Q: What unit cell volume has been measured for Li3As (hexagonal, P63/mmc, 8 atoms per cell)?
A: 131 Å³.

Task: give the experimental result for Zr6FeTe2 (P-62m, 9 atoms per cell, powder XRD).
Answer: unit cell volume 189 Å³

Q: What unit cell volume has been measured for WP (MnP-type orthorhombic, Pnma, Z = 4, 300 K, Pnma setting, powder X-ray diffraction)?
A: 115 Å³.

Q: What unit cell volume has been measured for BeTl2F4 (Pnma, Z = 4, 2 K, diffraction)?
A: 460 Å³.

Task: give the experimental result for LuH2 (fluorite type, Fm-3m, 12 atoms per cell).
Answer: unit cell volume 128 Å³

Task: give the experimental result for ZrCo (Pm-3m, 2 atoms per cell, diffraction).
Answer: unit cell volume 33 Å³

Q: What unit cell volume has been measured for USb2 (P4/nmm, 6 atoms per cell, diffraction)?
A: 160 Å³.

Task: give the experimental result for CoReB (Pnma, 12 atoms per cell, diffraction).
Answer: unit cell volume 119 Å³

Task: give the experimental result for NaNbO3 (phase I, cubic perovskite, Pm-3m, Z = 1, approximate value).
Answer: unit cell volume 61 Å³

Task: give the experimental result for V3S (I-42m, Z = 8, diffraction).
Answer: unit cell volume 412 Å³

Task: give the experimental result for KSc(MoO4)2 (P-3m1, Z = 1, X-ray diffraction).
Answer: unit cell volume 208 Å³

Q: What unit cell volume has been measured for LuVO4 (I41/amd, Z = 4, powder XRD at ambient conditions)?
A: 307 Å³.

Task: give the experimental result for AcH2 (fcc, Fm-3m, Z = 4).
Answer: unit cell volume 182 Å³

Q: What unit cell volume has been measured for C4H12O3NCl (P1, 21 atoms per cell, 110 K, diffraction)?
A: 194 Å³.

Q: What unit cell volume has been measured for NaCa2Al4H8C4ClO20 (P4/nmm, 80 atoms per cell, diffraction)?
A: 823 Å³.

Q: What unit cell volume has been measured for Gd2Pd2O7 (pyrochlore, Fd-3m, 88 atoms per cell)?
A: 1070 Å³.

Task: give the experimental result for C8H8O6Zn (C2/c, Z = 4, 100 K, diffraction).
Answer: unit cell volume 884 Å³

Task: give the experimental result for CuN3 (I41/a, 32 atoms per cell).
Answer: unit cell volume 419 Å³

Task: give the experimental result for B13N2 (R-3m, hexagonal axes, 45 atoms per cell, 298 K, X-ray powder diffraction).
Answer: unit cell volume 316 Å³

Task: give the experimental result for RbCl (Fm-3m, 8 atoms per cell, diffraction).
Answer: unit cell volume 285 Å³

Q: What unit cell volume has been measured for PtS (tetragonal, P42/mmc, 4 atoms per cell, X-ray diffraction)?
A: 74 Å³.

Task: give the experimental result for K2OsBr6 (I1_1 type, cubic, Fm-3m, 36 atoms per cell).
Answer: unit cell volume 1120 Å³

Task: give the experimental result for TiOs (CsCl, Pm-3m, 2 atoms per cell).
Answer: unit cell volume 29 Å³

Q: What unit cell volume has been measured for ErHg3 (Ni3Sn type, P63/mmc, 8 atoms per cell)?
A: 178 Å³.

Q: What unit cell volume has been measured for CaCl2(H2O)6 (J1_3 type, P321, Z = 1)?
A: 211 Å³.

Task: give the experimental result for ZnCu (Pm-3m, Z = 1, diffraction).
Answer: unit cell volume 26 Å³

Q: What unit cell volume has been measured for C2H2N3 (Pnma, Z = 8, 200 K, diffraction)?
A: 661 Å³.

Task: give the experimental result for Hg4As2O7 (Pnma, 52 atoms per cell, diffraction).
Answer: unit cell volume 882 Å³

Task: give the experimental result for LiYF4 (scheelite, I41/a, Z = 4, single crystal).
Answer: unit cell volume 287 Å³

Q: What unit cell volume has been measured for NaTmS2 (R-3m, hexagonal axes, 12 atoms per cell, diffraction)?
A: 262 Å³.

Q: What unit cell volume has been measured for Pb5(AsO4)3Cl (mimetite, P63/m, 42 atoms per cell, neutron diffraction)?
A: 678 Å³.

Task: give the experimental result for Ba2PI (anti-α-NaFeO2 type, R-3m, hexagonal axes, 12 atoms per cell).
Answer: unit cell volume 468 Å³